{"formula": "L12 Cu₃Au", "sg": "#221", "xc": "DFT-LDA", "electronic density of states near the Fermi level (within about 0.2 eV) [states/eV per atom]": 0.271}
{"formula": "CSi₃", "sg": "#115", "xc": "r2SCAN meta-GGA", "remark": "doubtful", "electronic density of states near the Fermi level (within about 0.2 eV) [states/eV per atom]": 0.075}
{"formula": "Hf2ZrC3", "sg": "P-3m1", "xc": "DFT-LDA", "electronic density of states near the Fermi level (within about 0.2 eV) [states/eV per atom]": 0.145}
{"formula": "Al2B2N3P", "sg": "Cm", "xc": "r2SCAN meta-GGA", "electronic density of states near the Fermi level (within about 0.2 eV) [states/eV per atom]": 0.198}
{"formula": "Pd", "case": "under biaxial strain of +2.25% in the (001) plane, other dimensions fixed", "xc": "r2SCAN meta-GGA", "electronic density of states near the Fermi level (within about 0.2 eV) [states/eV per atom]": 2.152, "Fermi-surface average of vF [10⁵ m/s]": 2.751, "direction-averaged Drude plasma frequency [eV]": 6.965, "unscreened plasma energy in the basal plane [eV]": 6.970, "Drude plasma energy ħω_p along the c axis [eV]": 6.953, "product of resistivity and electron mean free path, averaged over directions [10⁻¹⁶ Ω m²]": 4.615, "expt.": "unstrained Pd (Fm-3m): plasma energy 5.46 eV (Drude fit by eye to infrared optical constants), plasma energy 5.67 eV (from infrared Drude fit, optical), plasma energy 5.5 eV"}
{"formula": "PdSe₂", "sg": "#205", "case": "(111) slab, 7.2 Å thick", "xc": "DFT (PBE)", "electronic density of states near the Fermi level (within about 0.2 eV) [states/eV per atom]": 0.676}
{"formula": "Al₃Ag₅", "sg": "#5", "xc": "DFT-LDA", "remark": "doubtful", "electronic density of states near the Fermi level (within about 0.2 eV) [states/eV per atom]": 0.272}
{"formula": "CoO₂", "case": "ultrathin sheet, double layer, interlayer rotation 180°, O at the Co top site", "xc": "DFT-LDA", "electronic density of states near the Fermi level (within about 0.2 eV) [states/eV per atom]": 0.878, "spin polarization near the Fermi level [%]": -51.33, "largest single-site spin moment (m_max) [Bohr magnetons]": 0.618}
{"formula": "PdFeSi₄", "sg": "#166", "xc": "DFT-LDA", "electronic density of states near the Fermi level (within about 0.2 eV) [states/eV per atom]": 0.406}
{"formula": "NiFeB", "sg": "#46", "case": "-1.2% strain applied along the [010] axis", "xc": "DFT-LDA", "electronic density of states near the Fermi level (within about 0.2 eV) [states/eV per atom]": 0.782, "spin polarization near the Fermi level [%]": -39.93, "largest single-site spin moment (m_max) [Bohr magnetons]": 2.024}
{"formula": "C15 Laves phase V₂Ta", "case": "P = 2 GPa", "xc": "DFT (PBE)", "electronic density of states near the Fermi level (within about 0.2 eV) [states/eV per atom]": 1.357}
{"formula": "delta-WN", "xc": "r2SCAN meta-GGA", "electronic density of states near the Fermi level (within about 0.2 eV) [states/eV per atom]": 0.489, "Fermi-surface average of vF [10⁵ m/s]": 7.398, "direction-averaged Drude plasma frequency [eV]": 8.523, "unscreened plasma energy in the basal plane [eV]": 8.380, "Drude plasma energy ħω_p along the c axis [eV]": 8.802, "product of resistivity and electron mean free path, averaged over directions [10⁻¹⁶ Ω m²]": 5.228}
{"formula": "Ga₆TiNb", "sg": "#12", "xc": "DFT (PBE)", "electronic density of states near the Fermi level (within about 0.2 eV) [states/eV per atom]": 0.282}
{"formula": "α-Ta₂C", "sg": "#164", "case": "-2.4% (0001) biaxial strain", "xc": "WC", "electronic density of states near the Fermi level (within about 0.2 eV) [states/eV per atom]": 0.223}
{"formula": "Ir", "case": "+1.5% (111) biaxial strain", "xc": "LAK", "electronic density of states near the Fermi level (within about 0.2 eV) [states/eV per atom]": 0.935, "Fermi-surface average of vF [10⁵ m/s]": 7.737, "E_strain [meV/atom]": 13.71, "mean in-plane normal stress in the tension-positive convention [GPa]": 9.810}
{"formula": "Al", "case": "under biaxial strain of +1% in the (110) plane, other dimensions fixed", "xc": "DFT (PBE)", "electronic density of states near the Fermi level (within about 0.2 eV) [states/eV per atom]": 0.409, "Fermi-surface average of vF [10⁵ m/s]": 14.40, "direction-averaged Drude plasma frequency [eV]": 12.40, "product of resistivity and electron mean free path, averaged over directions [10⁻¹⁶ Ω m²]": 5.082, "expt.": "unstrained Al (Fm-3m): plasma energy 12.5 eV (Drude fit to optical data), product of resistivity and mean free path 7.6 10⁻¹⁶ Ω m² (single crystal, by Fuchs' model, residual resistivity against thickness)"}
{"formula": "AlB2-type LuB2", "sg": "P6/mmm", "xc": "PBE+SOC", "electronic density of states near the Fermi level (within about 0.2 eV) [states/eV per atom]": 0.296, "Fermi-surface average of vF [10⁵ m/s]": 6.795}
{"formula": "4H-Ag", "sg": "P63/mmc", "case": "started as P63/mmc", "xc": "SCC-DFTB (tight binding)", "electronic density of states near the Fermi level (within about 0.2 eV) [states/eV per atom]": 0.346, "Fermi-surface average of vF [10⁵ m/s]": 11.29, "structural energy difference ΔE relative to the fcc phase [meV/atom]": -2.37}
{"formula": "fcc Pb", "xc": "DFT (PBE)", "electronic density of states near the Fermi level (within about 0.2 eV) [states/eV per atom]": 0.514, "Fermi-surface average of vF [10⁵ m/s]": 13.74, "Voigt–Reuss–Hill shear modulus [GPa]": 11.59, "modulus of elasticity (Hill average) [GPa]": 31.73, "elastic constant C11 [GPa]": 49.03, "elastic constant C12 [GPa]": 36.16, "expt.": "shear modulus 5.4 GPa (polycrystal, rolled), Young's modulus 16 GPa (thin rod), C11 49.66 GPa (fcc, single crystal, 296 K, adiabatic), C12 40.9 GPa (single crystal, 293 K, adiabatic, vibrating rod resonance)"}
{"formula": "Nb", "case": "+1.5% (001) biaxial strain", "xc": "optB86b-vdW", "electronic density of states near the Fermi level (within about 0.2 eV) [states/eV per atom]": 1.521, "Fermi-surface average of vF [10⁵ m/s]": 5.506, "direction-averaged Drude plasma frequency [eV]": 9.245, "unscreened plasma energy in the basal plane [eV]": 9.144, "Drude plasma energy ħω_p along the c axis [eV]": 9.444, "product of resistivity and electron mean free path, averaged over directions [10⁻¹⁶ Ω m²]": 3.875, "expt.": "unstrained Nb (Im-3m): plasma energy 7.91 eV (from infrared Drude fit, optical), plasma energy 7.21 eV (from infrared Drude fit, optical), product of resistivity and mean free path 3.72 10⁻¹⁶ Ω m² (the material constant of Mayadas et al.)"}
{"formula": "ZnLa", "sg": "#221", "case": "lattice parameters set to LaCd values", "xc": "DFT (PBEsol)", "electronic density of states near the Fermi level (within about 0.2 eV) [states/eV per atom]": 1.170, "Fermi-surface average of vF [10⁵ m/s]": 3.546}
{"formula": "TaP", "sg": "#187", "xc": "DFT (PBEsol)", "electronic density of states near the Fermi level (within about 0.2 eV) [states/eV per atom]": 0.145, "direction-averaged Drude plasma frequency [eV]": 2.130, "unscreened plasma energy in the basal plane [eV]": 1.906, "Drude plasma energy ħω_p along the c axis [eV]": 2.520, "product of resistivity and electron mean free path, averaged over directions [10⁻¹⁶ Ω m²]": 50.96, "ab-plane ρ × λ [10⁻¹⁶ Ω m²]": 59.47}
{"formula": "TaSi", "sg": "#221", "xc": "r2SCAN meta-GGA", "electronic density of states near the Fermi level (within about 0.2 eV) [states/eV per atom]": 0.747, "direction-averaged Drude plasma frequency [eV]": 6.782, "product of resistivity and electron mean free path, averaged over directions [10⁻¹⁶ Ω m²]": 6.749}
{"formula": "In", "sg": "#194", "case": "(0001) slab, 13.6 Å thick", "xc": "DFT (PBEsol)", "remark": "doubtful", "electronic density of states near the Fermi level (within about 0.2 eV) [states/eV per atom]": 0.542}